First-principles data

La4GeBiSe2 [P2/m] / r2SCAN+rVV10 / states at the Fermi level: 0.30 per eV per atom
C16H12K2O6 [P21/c], N on O's site, site 4e at 0.42 0.24 0.42 / HSE06 hybrid DFT / transition level above valence band (0/-1): 2.73 eV / transition level below conduction band (0/-1): 1.97 eV
BaTiO3/SrZr0.5Hf0.5O3 on BaTiO3(001) / a dielectric-dependent hybrid with spin–orbit coupling / hole barrier from the first layer into the second: 0.792 eV / computed first layer's gap: 3.187 eV / computed second layer's gap: 6.088 eV
Al6Ca4PoO12 [I-43m] / r2SCAN meta-GGA / highest NQR line (O): 0.412 MHz
C8H12ClN3O3S [P21] / r2SCAN+rVV10 / volume: 9.5 Å³/atom
CeTl3Sb2Se6 [C2/m] / HSE06 hybrid DFT / computed least direct gap: 1.29 eV
AgBaP [P63/mmc] / r2SCAN meta-GGA / volume: 26.2 Å³/atom; vs expt.: volume 25.76 Å³/atom (diffraction)
BaTeCl [C2/m] / DFT-LDA (remark: doubtful) / mean electron effective mass: 1.12 m_e
AuCuSe4 [P21/m] / HSE06 with spin–orbit coupling / undoped conductivity over relaxation time (third, 300 K): 5.6e-05 ×10¹⁸ per Ω m s / undoped conductivity over relaxation time (third, 600 K): 0.022 ×10¹⁸ per Ω m s / undoped conductivity over relaxation time (third, 900 K): 0.21 ×10¹⁸ per Ω m s
zinc-blende CdS / r2SCAN meta-GGA / elastic constant C33: 72.8 GPa / elastic constant C44: 26.7 GPa / elastic constant C66: 26.7 GPa
PuGaSrO5 [C2/c] / r2SCAN meta-GGA / energy above hull: 60 meV/atom / cohesive energy: 5.58 eV/atom / density: 6.63 g/cm³ / formation energy with spin-orbit coupling: -2.871 eV/atom
BiSnIn3 [P21/m] / r2SCAN+rVV10 / formation energy: 0.00 eV/atom
CuNaC2 [P4/mmm], +1% strain along [100], no Poisson relaxation / rev-vdW-DF2 / energy relative to the unstrained cell: 0.137 meV/atom / uniaxial stress, positive in tension: 0.427 GPa
In2S3 [R-3c], holes / HSE06 with spin–orbit coupling / highest power factor over relaxation time (300 K): 19 ×10¹⁰ W/(m K² s) / highest power factor over relaxation time (600 K): 47 ×10¹⁰ W/(m K² s) / highest power factor over relaxation time (900 K): 68 ×10¹⁰ W/(m K² s)
RhZnCa2O6 [P21/c] / r2SCAN meta-GGA / computed least direct gap: 0.48 eV
VNaS2 [R3m] / r2SCAN meta-GGA / mean Bader basin volume (Na): 9.3 Å³ / mean Bader basin volume (V): 9.8 Å³ / mean Bader basin volume (S): 26.9 Å³
ZnHgMg2S4 [I-42m], (001) facet, terminated by half a plane of HgZn, with 2 S beneath, from the bulk band edges / HSE06 hybrid DFT / surface electron affinity: 4.15 eV
Cd2SnSiBi4 [I-4] / r2SCAN+SOC (remark: doubtful: it includes the strain energy of another functional's geometry) / formation energy: 0.14 eV/atom
Ir3Li [Imm2] / r2SCAN meta-GGA / permittivity at 633 nm (ε1): -5.0 / permittivity at 633 nm (ε2): 36
CdV2(P2O7)2 [P-1] / r2SCAN+U / bulk modulus: 85 GPa
Ga2InAu8 [C2/m] / r2SCAN meta-GGA / interband ε2 (0.5 eV): 123 / interband ε2 (0.75 eV): 65 / interband ε2 (1 eV): 43 / interband ε2 (1.25 eV): 30 / interband ε2 (1.5 eV): 26 / interband ε2 (2 eV): 18
Ga5IrSc6 [Cmmm] / r2SCAN meta-GGA / unscreened plasma energy of free electrons: 2.58 eV / least unscreened plasma energy over polarisations: 2.48 eV / lowest plasmon: 14.31 eV / plasmonic quality −ε1/ε2 at 633 nm: 0.04 / sunlight absorbed by an opaque piece: 42 % / daylight through a 10 nm film: 22 %
Sc4Se3SCl4 [Fmm2], ε_biax = +1% in the (001) plane / SevenNet-l3i5+D3(BJ) (machine-learned potential) / lowest optical phonon at the zone centre (negative if imaginary): 71.10 cm⁻¹
Co3Ga4 [R-3m] / r2SCAN meta-GGA / net magnetic moment: 0.00 μB/atom
Ba3Zn2As2P2 [C2/m] / r2SCAN+rVV10 / interband ε2 (3 eV): 11 / interband ε2 (5 eV): 9.4
Mg2CoCr3S8 [R-3m] / r2SCAN meta-GGA / rms displacement along one axis at 298 K (Mg): 0.091 Å / rms displacement along one axis at 298 K (Co): 0.072 Å / rms displacement along one axis at 298 K (Cr): 0.077 Å / rms displacement along one axis at 298 K (S): 0.082 Å
Cu2MgSiSe4 [Pmn21], Cr on Mg's site / DD-RSH-CAM / zero phonon line (hole capture at charge -1): 2.20 eV / relaxation energy (hole capture at charge -1): 0.15 eV / emission peak if radiative (hole capture at charge -1): 2.05 eV
InAg2CsBr6 [R3] / r2SCAN+rVV10 / hole mass (in the ab plane): 2.5 m_e / hole mass (along c): 0.97 m_e
GaIn2AsP2 [I-4m2] / DFT-LDA / volume: 23.8 Å³/atom
Al2In4Sr3 [C2/m], (010) facet, 7.3 Å thick film / r2SCAN meta-GGA / density of states within about 0.2 eV of the Fermi level: 0.674 states/eV per atom
VO2(R) / r2SCAN+U / energy above hull: 9 meV/atom / density: 4.64 g/cm³; vs expt.: density 4.65 g/cm³ (tetragonal, theoretical density)
GaSc3O6 [R-3], Sc-site Ni / r2SCAN with HSE06 band edges / zero phonon line (electron capture at charge 0): 4.31 eV / relaxation energy (electron capture at charge 0): 1.10 eV / mean phonon energy (electron capture at charge 0): 67 meV / lower bound on the Huang Rhys factor (electron capture at charge 0): 16.5 / classical barrier to nonradiative capture (electron capture at charge 0): 2.35 eV / emission peak if radiative (electron capture at charge 0): 3.21 eV